Computed values

| formula | space group | case | experiment | method | harmonic phonon specific heat Cph at 298 K using the r2SCAN functional [J/(mol K)] |
|---|---|---|---|---|---|
| Li3Sn | Fm-3m | - | - | r2SCAN, harmonic, at constant volume | 87.6 |
| fluorite-type copper dialuminide (CuAl2) | - | - | CuAl2 (I4/mcm): heat capacity 73.56 J/(mol K) (290 to 373 K, mean over 17-100 C) | r2SCAN, harmonic, at constant volume | 66.9 |
| Cu2ZnSiO4 | C222 | element: Cu | - | r2SCAN, harmonic, at constant volume | 144.8 |
| Ti4Ga3 | P6/mmm | - | - | r2SCAN, harmonic, at constant volume | 160.3 |
| wurtzite indium(III) nitride (InN) | - | - | heat capacity 41.2 J/(mol K) (wurtzite, 300 K) | r2SCAN, harmonic, at constant volume | 39.0 |
| alpha-lanthanum metaborate (LaB3O6) | - | - | - | r2SCAN+rVV10, harmonic, at constant volume | 142 |
| AlB2-type ThAl2 | - | - | - | r2SCAN, harmonic, at constant volume | 67.8 |
| Lu2IrH2 | I4/mmm | - | - | r2SCAN, harmonic, at constant volume | 80.0 |
| NaBiTe2 | R-3m | element: Na | - | r2SCAN, harmonic, at constant volume | 98.0 |
| ordered Ba0.75Ca0.25Tb2PdO5 | I4 | - | - | r2SCAN, harmonic, at constant volume | 187.2 |
| NdTiNbO6 | P21/c | - | - | r2SCAN, harmonic, at constant volume | 171.0 |
| Li3LaBi2 | P-3m1 | - | - | r2SCAN, harmonic, at constant volume | 138.0 |
| perovskite CaNiH3 | - | - | - | r2SCAN, harmonic, at constant volume | 63.5 |
| Li5Ni3Si4 | P-3m1 | - | - | r2SCAN, harmonic, at constant volume | 246 |
| C49 hafnium disilicide (HfSi2) | - | - | heat capacity 66.53 J/(mol K) (298.15 K) | r2SCAN, harmonic, at constant volume | 65.7 |
| Zr5Ti9S28 | P2/m | - | - | r2SCAN+rVV10, harmonic, at constant volume | 937 |
| Li2TiO3 (lithium metatitanate) | Imm2 | - | Li2TiO3 (C2/c): heat capacity 111.1 J/(mol K) (298.15 K, National Bureau of Standards selected value) | r2SCAN, harmonic, at constant volume | 109.8 |
| ErNb3C4 | R-3m | - | - | r2SCAN, harmonic, at constant volume | 152.0 |
| YMg2In | P4/mmm | - | - | r2SCAN, harmonic, at constant volume | 95.2 |
| Ho2NiAl3 | R-3m | element: Ni | - | r2SCAN, harmonic, at constant volume | 138.6 |
| LiAuTe | F-43m | element: Te | - | r2SCAN+rVV10, harmonic, at constant volume | 71.1 |
| CsIr2Si2 | I4/mmm | - | - | r2SCAN, harmonic, at constant volume | 112.5 |
| CsNaTe | P4/nmm | element: Na | - | r2SCAN+rVV10, harmonic, at constant volume | 73.2 |
| Co2NiBe2B | P-3m1 | - | - | r2SCAN, harmonic, at constant volume | 114.0 |
| BeThB2O6 | Pca21 | - | - | r2SCAN, harmonic, at constant volume | 138 |
| ordered YSb0.5As0.5 | R-3m | - | - | r2SCAN+rVV10, harmonic, at constant volume | 48.0 |
| AlRh(BO3)2 | R-3 | element: Al | - | r2SCAN, harmonic, at constant volume | 142 |
| double perovskite Ba2YSbO6 | Fm-3m | element: Y | - | r2SCAN, harmonic, at constant volume | 204 |
| willemite-II Si3N4 | I-43d | - | Si3N4 (phase not stated): heat capacity 96.6 J/(mol K) (ceramic) | r2SCAN, harmonic, at constant volume | 90.3 |
| FrAlHBr3 | P21/c | - | - | r2SCAN+rVV10, harmonic, at constant volume | 126.6 |
| ordered Ba0.5Sr0.5Br2 | Pmc21 | element: Sr | - | r2SCAN+rVV10, harmonic, at constant volume | 73.5 |
| chalcopyrite magnesium silicon nitride (MgSiN2) | I-42d | - | MgSiN2 (Pna21): heat capacity 61.72 J/(mol K) (polycrystal, 300 K, adiabatic calorimetry) | r2SCAN, harmonic, at constant volume | 60.0 |